First-principles data

[DFT (r2SCAN)] Ba2PdGe3 (space group Fmmm): ΔH_f = -0.74 eV per atom
[r²SCAN+rVV10] CsOsCl6 (space group R-3m): average Bader charge of Cs = 0.89 e, average Bader charge of Os = 1.74 e, average Bader charge of Cl = -0.44 e
[DFT (r2SCAN)] VCrB2 (space group Amm2), at 2.5 GPa: lowest Γ-point phonon frequency excluding acoustic modes (imaginary reported as negative) = 273.2 cm⁻¹
[r²SCAN+U shifted to the HSE06 gap] Na6FeF8 (space group Immm): refractive index in the long-wavelength limit = 1.36, ε_∞ = 1.86, RI at 589 nm = 1.37, Abbe value = 77, direct absorption onset at α = 1 μm⁻¹ = 7.46 eV, theoretical E_onset − E_g = 3.85 eV
[r²SCAN+rVV10] amorphous HZO (Zr:Hf = 86:14) (remark: a learned potential made the glass): dens. = 6.06 g/cm3
[DFT (r2SCAN)] cubic Fe3O4, sheared by +3% between the [110] and [001] axes (remark: doubtful: the cells may differ in a second way, such as a distortion that only some of them made, so their differences needn't come from the stated change): shear stress = 0.911 GPa
[hybrid DFT (HSE06)] BaSrLaNbO6 (space group P222): theoretical minimum direct energy gap = 4.65 eV, theoretical band gap including spin-orbit coupling = 4.64 eV
[r²SCAN with independent particles and HSE06's gap, at long wavelengths] cubic BAs (space group F-43m), gap: HSE06, wavelength: 589, thickness: 500: n(0) (IPA) = 2.91, independent-particle birefringence Δn in the long-wavelength limit = 0.000; vs experimental value: refractive index = 3.04 (zincblende, at 908 nm)
[DFT (r2SCAN)] perovskite RbCaH3: average volume per atom = 18.4 Å^3/atom; vs experimental value: volume = 18.80 Å³/atom (diffraction)
[r²SCAN+rVV10 shifted to the HSE06 gap] Cs2FeCrS4 (space group Fddd): theoretical E_onset − E_g = 0.13 eV, direct absorption onset at α = 10 μm⁻¹ = 2.84 eV, direct-transition absorption coefficient α(589 nm) = 4.3 per μm, ideal solar cell efficiency η (thickness L = 0.5 μm, direct absorption) = 17.9 %
[r²SCAN+rVV10] SrCa3Te4 (space group Cmmm), evaluated at temperature T = 600 K: cubic anharmonic force as a percentage of the harmonic force at classical thermal displacements = 29, four-phonon percentage of the total scattering rate of heat-carrying phonons = 18, coherence contribution to lattice thermal conductivity in percent = 6
[hybrid DFT (HSE06)] InGaZnO4 (space group P2/m), V(Ga)-Zn(Ga), ordered alloy phase (remark: the host may rearrange around Zn_Ga–v_Ga(0)): magnetic moment (q = 0) = 2 μB
[r²SCAN+rVV10] Hf4Nb8TlSi12Sb8Te4 (space group Cm): average volume per atom = 20.5 Å^3/atom
[hybrid DFT (HSE06)] rock-salt EuS: K_0 = 50 GPa; vs experimental value: bulk modulus = 61.5 GPa (NaCl-type (B1), X-ray diffraction under pressure)
[r²SCAN+D3(BJ)-ATM] FrCs3Br4 (space group Cmmm), -0.75% biaxial strain in the (010) plane: lowest Γ-point phonon frequency excluding acoustic modes (imaginary reported as negative) = 20.09 cm⁻¹, orientationally averaged electronic relative permittivity ε_r,∞ = 2.514, isotropically averaged refractive index n(λ → ∞) = 1.585
[DFT (r2SCAN)] Ta2Nb2C3 (space group C2/m): average volume per atom = 12.5 Å^3/atom
[DFT (r2SCAN)] Zr6RuTe2 (space group P-62m): elastic tensor component C11 = 195 GPa, elastic tensor component C12 = 88.1 GPa, elastic tensor component C13 = 83.4 GPa, elastic tensor component C33 = 192 GPa, elastic tensor component C44 = 71.6 GPa
[DFT (r2SCAN)] Zn3S2Se (space group I-4m2), -1% equibiaxial strain in (100): average volume per atom = 20.3 Å^3/atom
[DFT (r2SCAN)] Li2AgBrCl2 (space group Cmc21): abs(C_Q) for Cl = 6.66 MHz, max. NQR freq. (Cl) = 3.33 MHz
[BEEF-vdW] LuCuIn (10-10) (space group P-62m), 6.3-Å-thick slab: theoretical electronic band gap = 0.00 eV
[DFT (r2SCAN)] K3Tl3RuO8 (space group C2/m): magnitude of the Ru spin magnetic moment with spin-orbit coupling = 1.22 μB
[r²SCAN+rVV10] Y2C electride (space group R-3m), evaluated at temperature T = 600 K: median v_g (heat carriers, lowest-κ direction) = 3.3 km/s, median phonon scattering time for heat-carrying modes in the direction of poorest heat conduction = 32 ps
[r²SCAN+U shifted to the HSE06 gap] Ni2SbO3 (space group P-1): theoretical E_onset − E_g = 0.02 eV, direct absorption onset at α = 10 μm⁻¹ = 2.33 eV, direct-transition absorption coefficient α(589 nm) = 5.8 per μm, ideal solar cell efficiency η (thickness L = 0.5 μm, direct absorption) = 29.0 %
[r²SCAN + SOC] WMoSe3S (space group P-6m2), conduction electrons (remark: The undoped crystal's own electrons and holes change the coefficient by 10 μV/K or more up to 10¹⁸ per cm³ at 600 K and up to 10¹⁹ at 900 K, and the second set's often at heavier doping and lower temperature too. Those values hang on the gap, and on giving electrons and holes the same relaxation time. r2SCAN usually makes a gap too narrow. HSE06 gives these bands a gap of 0.79 eV): Seebeck coefficient S at T = 300 K and doping concentration 1e+18 cm⁻³ = -441 μV/K, Seebeck coefficient S at T = 300 K and doping concentration 1e+19 cm⁻³ = -244 μV/K, Seebeck coefficient S at T = 300 K and doping concentration 1e+20 cm⁻³ = -66 μV/K, Seebeck coefficient S at T = 300 K and doping concentration 1e+21 cm⁻³ = -37 μV/K
[PBEsol + SOC] Th2Tl (space group I4/mcm): superconducting T_c for a Coulomb pseudopotential of 0.10 = 0.36 K, superconducting T_c for a Coulomb pseudopotential of 0.16 = 0.00 K
[r²SCAN+rVV10] B8P4Br6 (space group P-1): average volume per atom = 23.6 Å^3/atom
[hybrid DFT (HSE06)] YTaSb (space group P4/nmm): DOS near E_F (about ±0.2 eV) = 0.344 states/eV per atom
[PET-OMat-S (machine-learned potential)] thortveitite-type Y2Si2O7, point defect Sc(Y), sublattice concentration 1/6: substitutional energy = 0.48 eV
[r²SCAN+U] Rb2PbCoO4 (space group I-4): magnitude of the Co spin magnetic moment with spin-orbit coupling = 2.48 μB, total spin magnetic moment with spin-orbit coupling = 3.00 μB per formula unit
[r²SCAN+rVV10] rutile HfO2: average volume per atom = 12.5 Å^3/atom; vs experimental value: HfO2 (P21/c): volume = 11.53 Å³/atom (diffraction)
[hybrid DFT (HSE06)] Au5Al (10-10) (space group P-62m), 17.2-Å-thick slab: theoretical electronic band gap = 0.00 eV
[HSE06+D3(BJ)] HfMoS4 (space group R3m): theoretical electronic band gap = 0.00 eV